Simulation summary

Zn2V3O8 [No. 12]; HSE06 hybrid DFT; computed direct gap Eg^dir: 2.59 eV
Sr2Pt(OH)8 [P21/c]; HSE06 hybrid DFT; computed direct gap Eg^dir: 4.60 eV; bandgap calculated with spin–orbit coupling (SOC): 4.56 eV; computed direct gap Eg,dir with spin-orbit coupling included: 4.56 eV
Rb2Hg3Sn2S8 [No. 14]; r2SCAN+rVV10; computed direct gap Eg^dir: 2.11 eV; bandgap calculated with spin–orbit coupling (SOC): 2.08 eV [experimental value: Rb2Hg3Sn2S8 (monoclinic): band gap 2.4 eV]
Ca2Pd2O5 [No. 11]; r2SCAN meta-GGA; computed direct gap Eg^dir: 1.32 eV
Lu2WO6 [No. 13]; HSE06 hybrid DFT; computed direct gap Eg^dir: 4.76 eV; bandgap calculated with spin–orbit coupling (SOC): 4.67 eV
NiPdIrO6 [No. 163]; HSE06 hybrid DFT; computed direct gap Eg^dir: 0.93 eV
Sr4Ag6HgCd(AsO4)6 [P-1]; r2SCANh; computed direct gap Eg^dir: 2.36 eV; bandgap calculated with spin–orbit coupling (SOC): 2.34 eV; density: 5.80 g cm⁻³
EuCu2SiS4 [No. 121]; HSE06 hybrid DFT; computed direct gap Eg^dir: 2.20 eV [experimental value: EuCu2SiS4 (P3121): band gap 2.36 eV]
C6H12O4 [No. 13]; HSE06 hybrid DFT; computed direct gap Eg^dir: 6.80 eV; bandgap calculated with spin–orbit coupling (SOC): 6.78 eV
ordered Na0.5Li0.5FeCl4 [No. 119]; HSE06 hybrid DFT; computed direct gap Eg^dir: 3.63 eV
K3Y2BiO6 [No. 12]; HSE06 hybrid DFT; computed direct gap Eg^dir: 4.30 eV; bandgap calculated with spin–orbit coupling (SOC): 3.86 eV; computed direct gap Eg,dir with spin-orbit coupling included: 3.86 eV
C4H16Cl4CuN2O2 [No. 15]; HSE06 hybrid DFT; computed direct gap Eg^dir: 3.15 eV
HgGa4Sb4Te [No. 160]; HSE06 hybrid DFT; computed direct gap Eg^dir: 0.47 eV
AlTaO4 [P2/c]; HSE06 hybrid DFT; computed direct gap Eg^dir: 5.56 eV
CeAm2O6 [No. 164]; HSE06 hybrid DFT; computed direct gap Eg^dir: 1.80 eV
Cu3TeS3Br [No. 160]; HSE06 hybrid DFT; computed direct gap Eg^dir: 2.00 eV; bandgap calculated with spin–orbit coupling (SOC): 1.75 eV; computed direct gap Eg,dir with spin-orbit coupling included: 1.75 eV
ordered Sr0.25Ca0.75Se [No. 65]; HSE06 hybrid DFT; computed direct gap Eg^dir: 2.97 eV; bandgap calculated with spin–orbit coupling (SOC): 2.83 eV; computed direct gap Eg,dir with spin-orbit coupling included: 2.83 eV
potassium metatantalate (KTaO3) [No. 62]; HSE06 hybrid DFT; computed direct gap Eg^dir: 3.32 eV; bandgap calculated with spin–orbit coupling (SOC): 3.31 eV [experimental value: KTaO3 (Pm-3m): smallest direct gap 4.15 eV (295 K, spectroscopic ellipsometry), band gap 3.4 eV]
K3SmGa3B12S12I [No. 182]; PBE0 (remark: 4f levels left out); computed direct gap Eg^dir: 4.15 eV [experimental value: optical gap 2.35 eV (diffuse reflectance)]
orthorhombic bismuth metasilicate [No. 36]; r2SCAN meta-GGA; computed direct gap Eg^dir: 3.29 eV
KNaSeO3 [No. 164]; HSE06 hybrid DFT; computed direct gap Eg^dir: 5.86 eV; bandgap calculated with spin–orbit coupling (SOC): 5.66 eV
MgMnP2O7 [No. 5]; GW (G₀W₀@r2SCAN); computed direct gap Eg^dir: 7.32 eV; bandgap calculated with spin–orbit coupling (SOC): 7.32 eV; quasiparticle residue at the top of the valence band: 0.80; quasiparticle renormalization factor Z at the CBM: 0.81
CsFeBr4 [No. 62]; HSE06 hybrid DFT; computed direct gap Eg^dir: 3.08 eV
Be2MnF6 [No. 15]; HSE06 hybrid DFT; computed direct gap Eg^dir: 6.39 eV
CdTiSiO5 [No. 15]; r2SCAN meta-GGA; computed direct gap Eg^dir: 3.12 eV
antifluorite rubidium(I) oxide; GW (G₀W₀@r2SCAN); computed direct gap Eg^dir: 3.80 eV; quasiparticle residue at the top of the valence band: 0.70; quasiparticle renormalization factor Z at the CBM: 0.83; bandgap calculated with spin–orbit coupling (SOC): 3.12 eV; computed direct gap Eg,dir with spin-orbit coupling included: 3.79 eV
rubidium hexachlorostannate(IV) (Rb2SnCl6) [No. 225]; HSE06 hybrid DFT; computed direct gap Eg^dir: 3.80 eV [experimental value: optical gap 4.42 eV (powder, diffuse reflectance)]
Pb(NH3)2F2 [No. 12]; HSE06 hybrid DFT; computed direct gap Eg^dir: 4.78 eV; bandgap calculated with spin–orbit coupling (SOC): 4.03 eV; computed direct gap Eg,dir with spin-orbit coupling included: 4.50 eV
Cs2RbTlBi2 [No. 72]; r2SCAN+rVV10; computed direct gap Eg^dir: 0.44 eV; bandgap calculated with spin–orbit coupling (SOC): 0.00 eV
magnesium difluoride (MgF2) [No. 187]; HSE06 hybrid DFT; computed direct gap Eg^dir: 8.05 eV [experimental value: MgF2 (P42/mnm): band gap 12.0 eV]
NaSrGeNbO6 [No. 146]; HSE06 hybrid DFT; computed direct gap Eg^dir: 4.66 eV
Sr4Ta2O9 [P-3c1]; HSE06 hybrid DFT; computed direct gap Eg^dir: 5.79 eV; bandgap calculated with spin–orbit coupling (SOC): 5.79 eV; density: 6.21 g cm⁻³; energy relative to competing phases: 34 meV per atom [experimental value: Sr4Ta2O9 (cubic): band gap 4.81 eV (powder)]